First-principles data

Compound & Symmetry & System & Method & Result & observed \\
\hline
B19 IrW & Pmma & biaxial ε$_∥$ = -0.75%, (010) plane & r²SCAN & unit cell dimension a 4.424 Å; lattice constant b 2.778 Å; unit-cell edge length c 4.790 Å; calculated density 21.22 g cm⁻³; mean nearest-neighbor separation 2.708 Å; shortest Ir–X distance (X in the first shell) 2.708 Å & IrW (Pmma): a = 4.452, b = 2.76, c = 4.811 Å (on the paper's own axes) \\
chalcopyrite ZnGeAs$_2$ & I$\bar{4}$2d & - & optB88-vdW & unit cell dimension a 5.737 Å; unit-cell edge length c 11.343 Å & a = 5.67 Å (chalcopyrite, X-ray diffraction) \\
Ga$_3$ZnCo$_4$ & P4/mmm & - & r²SCAN & unit cell dimension a 2.842 Å; unit-cell edge length c 11.35 Å; calculated density 9.240 g cm⁻³; mean nearest-neighbor separation 2.441 Å & - \\
hexagonal LiO & P63/mmc & Cu substituting for Li (site 2 of 2), 2.78% Cu & r²SCAN & unit cell dimension a 3.089 Å; unit-cell edge length c 7.877 Å; ⟨d$_{NN}$⟩ (dopant site, 6-fold coordination) 2.020 Å; ΔV$_{atom}$/V$_{atom}$ 2.723 % & - \\
LiAlO2 & P41212 & - & PBEsol & unit cell dimension a 5.171 Å; unit-cell edge length c 6.258 Å & a = 5.159, c = 6.27 Å (345 K, diffraction) \\
TaNb2ReS8 & Imm2 & Se substituting for S (site 3 of 4), 1 in 16 & r2SCAN+D3(BJ) & unit cell dimension a 3.278 Å; lattice constant b 24.26 Å; unit-cell edge length c 5.678 Å; ⟨d$_{NN}$⟩ (dopant site, 3-fold coordination) 2.599 Å; ΔV$_{atom}$/V$_{atom}$ 0.971 % & - \\
columbite-type Nb$_2$NiO$_6$ & - & - & PBE & unit cell dimension a 14.117 Å; lattice constant b 5.744 Å; unit-cell edge length c 5.051 Å & a = 14.032, b = 5.687, c = 5.033 Å (diffraction, on the paper's own axes) \\
R-phase TiNi & P$\bar{3}$ & biaxial ε$_∥$ = -1%, (0001) plane & r²SCAN & unit cell dimension a 7.141 Å; unit-cell edge length c 5.403 Å; calculated density 6.674 g cm⁻³; mean nearest-neighbor separation 2.456 Å; shortest Ni–X distance (X in the first shell) 2.387 Å; d$_{max}$ from Ni to its first coordination shell 3.036 Å & unstrained TiNi (β, Pm-3m): density 6.5 g/cm³; unstrained TiNi (P-3): a = 7.341, c = 5.27 Å (diffraction) \\
MgPt4Pd4 & I4/mmm & - & r²SCAN & unit cell dimension a 8.399 Å; unit-cell edge length c 3.856 Å & - \\
GaTaZrC & P$\bar{3}$m1 & P$\bar{3}$m1 atomic arrangement with 0% mixed pairs & r²SCAN & unit cell dimension a 3.224 Å; unit-cell edge length c 13.79 Å; calculated density 9.471 g cm⁻³; mean nearest-neighbor separation 2.387 Å & - \\
NiCuO$_2$ & P6$_3$/mmc & nickel-site manganese (MnNi), 1 out of 8 & r²SCAN & unit cell dimension a 2.922 Å; unit-cell edge length c 11.29 Å; ⟨d$_{NN}$⟩ (dopant site, 6-fold coordination) 1.914 Å; ΔV$_{atom}$/V$_{atom}$ 0.844 % & - \\
Zn$_2$SiO$_4$-V & - & zinc-site silver (AgZn) (site 2 of 3), 1 out of 8 & HSE06 & unit cell dimension a 5.854 Å; lattice constant b 11.61 Å; unit-cell edge length c 8.358 Å; ⟨d$_{NN}$⟩ (dopant site, 6-fold coordination) 2.234 Å; ΔV$_{atom}$/V$_{atom}$ 2.133 % & - \\